Simulation summary

Calculations on a H interstitial in Na4AgF5 (space group Immm, orthorhombic) (optimal growth conditions for forming the defect) with r²SCAN with HSE06 band edges yield a defect formation energy at the valence band maximum (q = +1) of 0.94 eV, a defect formation energy at the valence band maximum (q = 0) of 3.37 eV and a defect formation energy at the valence band maximum (q = -1) of 5.47 eV.
With r²SCAN, we obtain for K4GeO4 (space group P-1, triclinic) a C44 of 18.8 GPa, a C55 of 18.2 GPa, a C66 of 15.9 GPa, a C14 of -4.1 GPa, a C15 of 10.3 GPa and a C16 of -5.7 GPa.
With r²SCAN shifted to the HSE06 gap, we obtain for Na2Zn(SeO4)2·2H2O (space group P-1) a principal refractive index at 589 nm (24° from a) of 1.67, a refractive index at 589 nm at 37° to the c axis of 1.68 and a real part of the refractive index at 589 nm with the electric field 43° off the b axis of 1.69.
Calculations on Ga at the Ge position in GeSi7 (space group P-43m, cubic) with DD-RSH-CAM yield a (-/0) CTL above the VBM of 0.05 eV and a (-/0) CTL below the CBM of 0.89 eV.
With r²SCAN+rVV10, we obtain for KNaHgTe2 (space group I-4m2, tetragonal) a Bader volume averaged over K sites of 24.6 Å^3, a Bader volume averaged over Na sites of 9.1 Å^3, a Bader volume averaged over Hg sites of 31.0 Å^3 and a Bader volume averaged over Te sites of 49.1 Å^3.
Calculations on Ti6GaSn (space group Pmm2, orthorhombic) with r²SCAN yield an electronic density of states near the Fermi level (within about 0.2 eV) of 0.871 states/eV per atom.
With r²SCAN+rVV10, we obtain for C10H16B2N2O2 (space group C2/c, monoclinic) a C 2p electron count per atom (filled states) of 2.9, a DOS-weighted average of E − E_VBM over occupied C 2p states of -5.39 eV, a H 1s electron count per atom (filled states) of 0.7, a DOS-weighted average of E − E_VBM over occupied H 1s states of -5.75 eV, a B 2p electron count per atom (filled states) of 1.7 and a DOS-weighted average of E − E_VBM over occupied B 2p states of -4.32 eV.
With r²SCAN+rVV10, we obtain for C12H22ClNO4 (space group P21, monoclinic) an EFG V_zz (N) of 2.50 ×10²¹ V/m², an asymmetry parameter of the electric field gradient at N of 0.89, an absolute value of eQV_zz/h at the nitrogen nucleus of 1.24 MHz, a highest ν_NQR(N) of 1.20 MHz, an EFG V_zz (Cl) of -2.59 ×10²¹ V/m² and an asymmetry parameter of the electric field gradient at Cl of 0.51.
With HSE06, we obtain for interstitial P in CuAu-ordered InGaP2 (space group P-4m2) a ZPL position for hole capture by a center of charge 0 of 1.01 eV and a Franck–Condon relaxation energy on hole trapping by the 0 charge state of 0.79 eV.
Calculations on MgPdAg (space group Cm, monoclinic) with r²SCAN yield an E_f of -0.42 eV atom⁻¹.
With r²SCAN+U+rVV10 shifted to the HSE06 gap, we obtain for KNiPdBr6 (space group C2) a n(0) of 2.21, an ε_inf of 4.88, a n(589 nm) of 2.51, a double refraction at long wavelengths of 0.249, a double refraction for 589 nm light of 0.476 and a direct-transition absorption onset at α = 1 × 10⁴ cm⁻¹ of 1.43 eV.
With MACE-MPA-0 (machine-learned potential), we obtain for La2Rh4NiPdB2 (space group I4/mmm, tetragonal) (uniaxial [001] strain of +1.5%) a lowest zone-center optical phonon frequency (negative if imaginary) of 15.89 1/cm.
With r²SCAN, we obtain for PtAl4Ge (space group P4/mmm) a cell volume per atom of 17.8 Å³/atom.
Calculations on IrGaS (space group Pmn21) with r²SCAN yield an average electron effective mass of 0.57 m₀.
Calculations on Gd5Lu3O12 (space group I212121) (at 600 K) with r²SCAN yield a median phonon mean free path for heat conduction of 61 nm, a median speed of heat-carrying phonons of 2.6 km s⁻¹ and a median phonon lifetime (heat-carrying modes) of 20 ps.
Calculations on alpha-PbO2-type MgH2 (uniaxial [010] strain of -0.8%) with r²SCAN yield a cell volume per atom of 9.8 Å³/atom. Experimentally, unstrained MgH2 (P42/mnm) has a volume of 10.27 Å³/atom (diffraction).
Calculations on Ca5Sb3 (space group P63/mcm, hexagonal) with HSE06 yield an electronic density of states near the Fermi level (within about 0.4 eV) of 0.215 states/eV per atom.
With r²SCAN, we obtain for Ti2V2C3 (space group C2/m, monoclinic) ((001) in-plane biaxial strain of -1.5%) a maximum distance from C to its first-shell neighbors of 2.154 Å and a lattice strain Δd/d_0 of the (001) planes of 0.819 %.
Calculations on Na3Li2NpO6 (space group C2/m, monoclinic) with r²SCAN yield an effective hole mass 12° away from the [10−1] direction of 2.2 m₀, a hole effective mass along the b axis of 6.4 m₀ and an effective hole mass 9° away from the [101] direction of 6.8 m₀.
With r²SCAN+rVV10 with HSE06 band edges, we obtain for a Ta-site vacancy in TaOI2 (space group C2/m, monoclinic) (remark: further charges may be stable) a (2-/-) CTL above the VBM of 1.25 eV, a (2-/-) CTL below the CBM of 0.42 eV, a (3-/2-) CTL above the VBM of 1.31 eV and a (3-/2-) CTL below the CBM of 0.37 eV.
Calculations on K2GdF5 (space group Pnma, orthorhombic) with r²SCAN and HSE06 yield a position of the strongest infrared absorption band of 341 1/cm, an absolute infrared intensity of the most intense band of 220 km/mol, a total infrared absorption intensity of 1610 km/mol and a frequency of the highest polar LO mode of 444 1/cm.
Calculations on a film of Cm AlGa3N4(010) [wurtzite (11-20)] on I-42d copper indium sulfide (103) with r²SCAN+rVV10 with HSE06 band edges yield a VBM of AlGa3N4 relative to CuInS2 of -1.25 eV and a CBM of AlGa3N4 relative to CuInS2 of 1.29 eV.
Calculations on a neutral Si vacancy in Fe8Al2Si (space group C2/m) (Si-rich) with r²SCAN (remark: ends as Fe on Si's site beside a vacancy of Fe) yield an energy of formation with atoms fixed at their unrelaxed positions of 2.97 eV and a Δμ_tot of 0.6 Bohr magnetons.
With OFR2, we obtain for CaNiSn (space group P4/nmm) an electronic density of states near the Fermi level (within about 0.2 eV) of 0.718 states/eV per atom.
With r²SCAN+rVV10 with HSE06 band edges, we obtain for Ni at the As position in InAsSe3 (space group C2/m, monoclinic) (remark: further charges may be stable) a number of unpaired electrons per defect of charge +3 of 0.00 and a number of unpaired electrons per defect of charge -1 of 2.
Calculations on RbKNbCl6 (space group P-31c, trigonal) with r²SCAN+rVV10 yield an absolute value of eQV_zz/h at the potassium nucleus of 1.60 MHz, a highest ν_NQR(K) of 0.799 MHz, an EFG V_zz (Nb) of 14.6 ×10²¹ V/m², an asymmetry parameter of the electric field gradient at Nb of 0.06, an absolute value of eQV_zz/h at the niobium nucleus of 113 MHz and a highest ν_NQR(Nb) of 18.9 MHz.
Calculations on AgScP2O7 (space group C2) with r²SCAN yield a Bader volume averaged over Ag sites of 18.3 Å^3, a Bader volume averaged over Sc sites of 8.5 Å^3, a Bader volume averaged over P sites of 2.8 Å^3 and a Bader volume averaged over O sites of 14.4 Å^3.
With PET-OMat-S (machine-learned potential), we obtain for CoPtPd2 (space group I-4m2, tetragonal) (remark: without LO-TO splitting) a highest-frequency Γ mode without LO–TO splitting of 212 1/cm.
Calculations on Zn2PdO4(110) surface (space group P4122, tetragonal) with r²SCAN yield a surface IP of 6.04 eV.
With r²SCAN with HSE06 band edges, we obtain for F at the S position in Cu4Zr7S16 (space group R3m, rhombohedral) (9b position, fractional coordinates 0.17, 0.83, 0.26, optimal growth conditions for forming the defect) a defect formation energy at the valence band maximum (q = +1) of -0.48 eV and a defect formation energy at the valence band maximum (q = 0) of 0.60 eV.
Calculations on InAlP2 (space group I-42d, tetragonal) (bands: hse06, direction: fastest, kelvin: 300, field: 100, length: 50, height: 0.02) with ensemble Monte Carlo (on r²SCAN's valleys corrected by HSE06, with an input set by hand) (remark: with an input chosen by hand) yield an electron peak velocity v_peak of 1.00 10⁷ cm/s, a field E at which electron v_d reaches 90% of v_max of 65 kV/cm, an electron drift velocity reduction from E_peak to 2E_peak of 13 %, a v_drift (electrons, F = 100 kV/cm) of 0.99 10⁷ cm/s, an average energy per electron in an electric field of 100 kV/cm of 0.158 eV and a mean electron velocity over the first 50 nm of travel (E = 100 kV/cm) of 1.04 10⁷ cm/s.
Calculations on Y3Mg3Pt2Au (space group P-62m, hexagonal) with r²SCAN yield a CIE L* of 82, a CIELAB a* (+ red, − green) of -7, a CIELAB b* (+ yellow, − blue) of 5 and a CIELAB chroma C* of 8.